Task: estimate the r2SCAN shifted to the HSE06 gap result for LiBa2CuP2 in P-6m2.
Answer: long-wavelength limit of the optical refractive index n∞ 3.00, electronic dielectric constant 9.00, refractive index at 589 nm 4.08, Δn(λ → ∞) 0.149, birefringence (λ = 589 nm) 0.502 and optical absorption edge at 1 μm⁻¹ (direct transitions only) 1.66 eV

Task: estimate the r2SCAN shifted to the HSE06 gap+SOC result for monoclinic BiSbTe₃ in No. 11.
Answer: long-wavelength limit of the optical refractive index n∞ 5.44, electronic dielectric constant 29.6, refractive index at 589 nm 5.04, Δn(λ → ∞) 0.942, birefringence (λ = 589 nm) 0.489 and optical absorption edge at 1 μm⁻¹ (direct transitions only) 0.54 eV

Task: estimate the r2SCAN+U shifted to the HSE06 gap result for monoclinic Mn₂NiO₁₂P₃ in No. 5.
Answer: long-wavelength limit of the optical refractive index n∞ 2.00, electronic dielectric constant 3.99, refractive index at 589 nm 2.29, Δn(λ → ∞) 0.104, birefringence (λ = 589 nm) 0.390 and optical absorption edge at 1 μm⁻¹ (direct transitions only) 2.30 eV

Task: estimate the r2SCAN+U shifted to the HSE06 gap result for cubic Cl₆FeLiRb₂ in No. 225.
Answer: long-wavelength limit of the optical refractive index n∞ 1.82, electronic dielectric constant 3.31, refractive index at 589 nm 1.90, Abbe value 10, optical absorption edge at 1 μm⁻¹ (direct transitions only) 3.14 eV and calculated onset–gap separation (E_onset − E_gap) 0.22 eV

Task: estimate the r2SCAN+U shifted to the HSE06 gap result for cubic C₂ClCoNa₃O₆ in No. 203.
Answer: long-wavelength limit of the optical refractive index n∞ 1.59, electronic dielectric constant 2.52, refractive index at 589 nm 1.61, Abbe value 50, optical absorption edge at 1 μm⁻¹ (direct transitions only) 5.42 eV and calculated onset–gap separation (E_onset − E_gap) 0.96 eV

Q: What does r2SCAN+rVV10 shifted to the HSE06 gap give for triclinic CsHP in No. 1?
A: The long-wavelength limit of the optical refractive index n∞ is 1.90, the electronic dielectric constant is 3.61, the refractive index at 589 nm is 2.01, the Δn(λ → ∞) is 0.183, the birefringence (λ = 589 nm) is 0.243 and the Abbe value is 9.6.

Task: estimate the r2SCAN+U shifted to the HSE06 gap result for rhombohedral F₆MnMo in No. 148.
Answer: long-wavelength limit of the optical refractive index n∞ 1.60, electronic dielectric constant 2.58, refractive index at 589 nm 1.64, Δn(λ → ∞) 0.023, birefringence (λ = 589 nm) 0.033 and optical absorption edge at 1 μm⁻¹ (direct transitions only) 2.39 eV

Q: What does r2SCAN+rVV10 shifted to the HSE06 gap give for monoclinic PS₄V in No. 12?
A: The long-wavelength limit of the optical refractive index n∞ is 2.60, the electronic dielectric constant is 6.77, the refractive index at 589 nm is 2.89, the Δn(λ → ∞) is 0.479, the birefringence (λ = 589 nm) is 0.642 and the optical absorption edge at 1 μm⁻¹ (direct transitions only) is 1.94 eV.

Q: What does r2SCAN shifted to the HSE06 gap give for monoclinic H₃Li₂O₃Rb in No. 11?
A: The long-wavelength limit of the optical refractive index n∞ is 1.55, the electronic dielectric constant is 2.39, the refractive index at 589 nm is 1.56, the Δn(λ → ∞) is 0.030, the birefringence (λ = 589 nm) is 0.031 and the Abbe value is 64.

Task: estimate the r2SCAN shifted to the HSE06 gap result for CsBe2InF8 in C2/m.
Answer: long-wavelength limit of the optical refractive index n∞ 1.39, electronic dielectric constant 1.92, refractive index at 589 nm 1.39, Δn(λ → ∞) 0.008, birefringence (λ = 589 nm) 0.008 and Abbe value 99

Task: estimate the r2SCAN shifted to the HSE06 gap result for monoclinic CaIn₂O₈Si₂ in No. 14.
Answer: long-wavelength limit of the optical refractive index n∞ 1.66, electronic dielectric constant 2.76, refractive index at 589 nm 1.68, Δn(λ → ∞) 0.037, birefringence (λ = 589 nm) 0.039 and Abbe value 49

Task: estimate the r2SCAN+rVV10 shifted to the HSE06 gap result for monoclinic HgC₂NH₈Br₃ in No. 11.
Answer: long-wavelength limit of the optical refractive index n∞ 1.83, electronic dielectric constant 3.34, refractive index at 589 nm 1.88, Δn(λ → ∞) 0.124, birefringence (λ = 589 nm) 0.144 and Abbe value 21

Task: estimate the r2SCAN shifted to the HSE06 gap result for monoclinic CaGa₂O₆Si in No. 15.
Answer: long-wavelength limit of the optical refractive index n∞ 1.70, electronic dielectric constant 2.88, refractive index at 589 nm 1.71, Δn(λ → ∞) 0.064, birefringence (λ = 589 nm) 0.067 and Abbe value 53

Experimentally, BeSe (F-43m) has an electronic permittivity of 6.1.
Q: What does r2SCAN+rVV10 shifted to the HSE06 gap give for tetragonal BeSe in No. 129?
A: The long-wavelength limit of the optical refractive index n∞ is 2.30, the electronic dielectric constant is 5.30, the refractive index at 589 nm is 2.38, the Δn(λ → ∞) is 0.097, the birefringence (λ = 589 nm) is 0.112 and the Abbe value is 24.

Task: estimate the r2SCAN shifted to the HSE06 gap+SOC result for BiBrCl2 in Cm.
Answer: long-wavelength limit of the optical refractive index n∞ 2.20, electronic dielectric constant 4.83, refractive index at 589 nm 2.36, Δn(λ → ∞) 0.102, birefringence (λ = 589 nm) 0.139 and Abbe value 8.5

Task: estimate the r2SCAN+U shifted to the HSE06 gap result for Ba7Fe7F34 in C2/m.
Answer: long-wavelength limit of the optical refractive index n∞ 1.57, electronic dielectric constant 2.45, refractive index at 589 nm 1.59, Δn(λ → ∞) 0.007, birefringence (λ = 589 nm) 0.008 and optical absorption edge at 1 μm⁻¹ (direct transitions only) 3.59 eV